DFT results

At the hybrid DFT (HSE06) level, TlCrGeSeS3 (space group R-3) shows a calculated energy gap of 1.85 eV.
At the DFT (r2SCAN) level, In3Ga2P3As2 (space group Imm2) (+2% biaxial strain in the (001) plane) (remark: without LO-TO splitting) shows a maximum zone-center phonon frequency (no LO-TO splitting) of 333 cm^-1.
At the HSE06+D3 level, rhombohedral ordered MgTe$_{0.8}$Se$_{0.2}$ (space group R3m, #160) shows a ΔH$_{f}$ of -1.09 eV/atom.
At the r²SCAN+rVV10 level, CsHg2PuCl8 (space group P-1) shows a net magnetic moment μ of 0.42 μB per atom.
According to r²SCAN+U, triclinic F$_{6}$GeK$_{2}$V (space group P$\bar{1}$, #2) has an electron effective mass m* of 1.20 m_0.
According to DFT (LDA), monoclinic Ag$_{2}$CaSSe$_{3}$Si (space group Cm, #8) (remark: doubtful: it includes the strain energy of another functional's geometry) has a ΔH$_{f}$ of -0.69 eV/atom.
According to HSE06+D3(BJ), monoclinic C$_{12}$H$_{4}$Br$_{4}$O$_{2}$ (space group P2$_{1}$/c, #14) (under 2 GPa pressure) (remark: without LO-TO splitting) has a maximum zone-center phonon frequency (no LO-TO splitting) of 3256 cm^-1.
At the r²SCAN+U level, NiCo2Mn3(PO4)6 (space group P1) shows an effective density of states in the valence band at 300 K of 9.4e+20 per cm³, an energy separation to the next valence band of the same spin of 0.00 eV and a splitting between the highest spin-up and highest spin-down valence states of 0.02 eV.
At the DFT (PBEsol) level, orthorhombic BGaN$_{2}$ (space group Pmc2$_{1}$, #26) shows a highest Γ-point phonon frequency of the simulation cell of 999.2 cm^-1 and a formation energy referenced to the P63mc phases of GaN and BN of 229.3 meV/atom.
According to r²SCAN+rVV10 shifted to the HSE06 gap, C6H24Cl6N3Sb (space group P-1) has a long-wavelength refractive index of 1.71, an ε$_{∞}$ of 2.93, a real part of the complex refractive index at 589 nm of 1.75, a birefringence in the long-wavelength limit of 0.059, a birefringence at 589 nm of 0.070 and an Abbe number of 28.
At the r²SCAN+rVV10 shifted to the HSE06 gap level, rhombohedral IrRbTe$_{2}$ (space group R$\bar{3}$m, #166) shows a long-wavelength refractive index of 3.22, an ε$_{∞}$ of 10.4, a real part of the complex refractive index at 589 nm of 4.30, a birefringence in the long-wavelength limit of 0.605, a birefringence at 589 nm of 1.753 and an absorption threshold for vertical transitions at α = 1 μm⁻¹ of 1.68 eV.
According to DFT (r2SCAN), tetragonal BeF$_{2}$ (space group I$\bar{4}$2d, #122) has an average volume per atom of 12.5 Å³ per atom. In experiments on BeF2 (P6222), the volume is 12.43 Å³/atom (diffraction).